Computed values

According to HSE12s, Al2 Cu1 Ni3 (Cmmm) has a calculated electronic band gap of 0.00 eV. According to HSE06+BSE, Br3 Cl1 H2 Sc2 (P3m1) has a binding energy of the lowest zero-momentum exciton of 0.541 eV, an optical gap (lowest bright exciton) of 3.312 eV and a refractive index at 589 nm including excitonic effects of 2.451. At the DFT-HSE06 level, NaReNiP2 (I-4m2) shows a calculated electronic band gap of 0.00 eV. According to DFT-r2SCAN, cubic SrTiO3 (Pm-3m) has a median photon energy of the optical transitions of 6.215 eV. At the r²SCAN+U level, Cr2 O6 Sn1 Sr1 (R3) shows a modulus of elasticity in shear of 89.6 GPa, a Young's modulus of elasticity of 229 GPa, a Poisson coefficient of 0.28, a ρ_calc of 5.87 g/cm3, a bulk modulus of 167 GPa and an elastic anisotropy index Aᵁ of 0.10. According to DFT-HSE06, Cd1 Hg1 Ni1 Rh1 (F-43m) has a c44 of 79.40 GPa, a Voigt-Reuss-Hill Poisson ratio ν_VRH of 0.337, a polycrystalline longitudinal sound velocity of 4.114 km/s, a transverse wave speed cT in a polycrystalline solid of 2.038 km/s and a Debye temperature (elastic) of 271.6 K. At the DFT-HSE06 level, the magnesium–carbon complex (Mg_{In}–C_{O}) in c-In2O3 (remark: C_O–Mg_In(+5) may not be converged; C_O(+6) may not be converged; the host may rearrange around Mg_In(+1)) shows a binding energy (positive = bound) for Fermi level at the host's own trapped hole's level of 2.52 eV. According to r²SCAN+rVV10, Fm-3m Ag(111) on I4/mmm Sr4As2O(101), fit 3 has a shortest film–substrate distance of 2.68 Å and an interface dipole potential step ΔV of 2.50 eV. According to DFT-HSE06, arsenic replacing germanium at the interface between NiGe(101) and Ge(111) (areal density 1.79 × 10¹⁴ cm⁻²) (remark: a lone dopant may differ; an idealized interface; the same calculation in r2SCAN failed its lab check) has a ΔE_seg (bulk Ge → interface) of -1.37 eV, an energy of segregation to the interface from within NiGe of -0.64 eV and an energy to move the dopant from the germanium interior to the NiGe interior of -0.73 eV. According to r²SCAN+U, Ag2CoGaF7 (Imma) (remark: has imaginary modes; without LO-TO splitting) has a highest Γ-point phonon frequency of 585 cm-1. According to r²SCAN with HSE06 band edges, O vacancy in BaSb2O6 (P-31m) has a 0–0 transition energy for hole capture starting from charge state +1 of 2.55 eV, a relaxation energy for hole capture in charge state +1 of 1.53 eV, an average phonon energy for hole capture in charge state +1 of 41 meV, a Huang–Rhys factor S (lower bound, hole capture, q = +1) of 36.9, a crossing-point barrier for nonradiative multiphonon hole capture by the center in charge state +1 of 0.17 eV and a free-to-bound emission peak (radiative hole capture, initial q = +1) of 1.03 eV. According to r²SCAN+U, F12 K1 Li3 Mn4 (Im-3) has a maximum integrated spin magnetization within an atomic sphere of 4.26 Bohr magnetons and an altermagnetic stabilisation energy, min E_other − min EAM of -6.7 meV per magnetic atom. At the r²SCAN+U level, Na1 O3 W1 (Pm-3m) shows a calculated fundamental gap including spin–orbit effects of 0.00 eV. At the DFT-r2SCAN level, Hf1 Mo2 Ta1 (P4/mmm) shows a main component Vzz of the EFG tensor at Hf of -1.74 ×10²¹ V/m², an EFG asymmetry (Hf) of 0.00, a modulus of the hafnium nuclear quadrupole coupling e²Qq/h of 142 MHz, a highest ν_NQR(Hf) of 30.5 MHz, a main component Vzz of the EFG tensor at Ta of 1.89 ×10²¹ V/m² and an EFG asymmetry (Ta) of 0.00. At the DFT-r2SCAN level, Na2 O8 S2 (P-1) shows an elastic modulus c45 of -11.5 GPa, an elastic modulus c46 of -2.1 GPa and an elastic modulus c56 of 4.1 GPa. At the r²SCAN+rVV10 level, a ZnTe (110) (F-43m)/Mg3P2 (110) (Ia-3) stack shows a work of separation of 1.25 J m-2, a shortest film–substrate distance of 2.32 Å and an interface dipole potential step ΔV of 0.634 eV. At the DFT-r2SCAN level, Ge2 La3 Mg3 Pd1 (P-62m) shows a magnetic moment per atom of 0.00 μ_B/atom. According to r²SCAN+rVV10 with HSE06 band edges, Cu2O (111) with an Ag (001) overlayer has a ΦBn of 0.891 eV. According to vdW-DF-C09, orthorhombic AgAlO2 (remark: doubtful: it includes the strain energy of another functional's geometry) has a formation energy of -1.98 eV/atom. At the DFT-r2SCAN level, Ag2 Si2 Tb1 (I4/mmm) (remark: 4f levels left out) shows a calculated electronic band gap of 0.00 eV. At the r²SCAN+rVV10 level, a-Al–Ba–Hf–Sr–O (22.1 at.% Al, 9.2 at.% Ba, 5.4 at.% Hf, 5 at.% Sr and 58.2 at.% O) (remark: a learned potential made the glass) shows a volumetric mass density of 4.740 g/cm3, a Young's modulus of elasticity of 73.509 GPa, an average cation coordination of 5.418, an average bond length of 2.256 Å and a formation energy of -3.308 eV/atom. At the DFT-HSE06 level, Bi1 O4 Ta1 (Pnna) shows a calculated lowest direct bandgap of 4.57 eV, a ρ_calc of 9.04 g/cm3 and a formation energy ΔEcp relative to the most competing phases of -34 meV atom⁻¹. Experimentally, Bi1 O4 Ta1 (P-1) has a band gap of 2.77 eV (powder, UV-visible diffuse reflectance). Experimentally, Bi1 O4 Ta1 (phase not stated) has a density of 9.149 g/cm³ (from XRD lattice parameters). At the DFT (LDA) level, Ga3 Pt4 Y2 Zn1 (P-4m2) (-1.2% uniaxial deformation along [110]) shows a calculated electronic band gap of 0.00 eV. According to DFT (LDA), C1 In1 Ti1 V1 (P-6m2) has a cell volume per atom of 13.5 Å3/atom.